DFT results

BaTeO3 (P21/c)
functional: r²SCAN
V/N: 20 Å³/atom
expt.: BaTeO3 (P21/m): volume 18.76 Å³/atom (diffraction)

spinel nickel cobalt sulfide, under biaxial strain of -2% in the (001) plane
functional: r²SCAN
V/N: 14 Å³/atom

Ba1 Nb2 O6 Ti2 (P4/mmm)
functional: r2SCANh
V/N: 12 Å³/atom

F14 Fe3 Li9 O2 (P-1)
functional: r2SCAN+U
V/N: 10 Å³/atom

Ag2 Pd3 Zn1 (P4/mmm)
functional: PBEsol
V/N: 15 Å³/atom

As1 Cu1 O1 Th1 (P4/nmm)
functional: SG4
V/N: 16 Å³/atom

La5Y2Mg (Fmm2)
functional: r²SCAN
V/N: 35 Å³/atom

Li1 S1 Se1 V1 (P-3m1)
functional: r²SCAN
V/N: 16 Å³/atom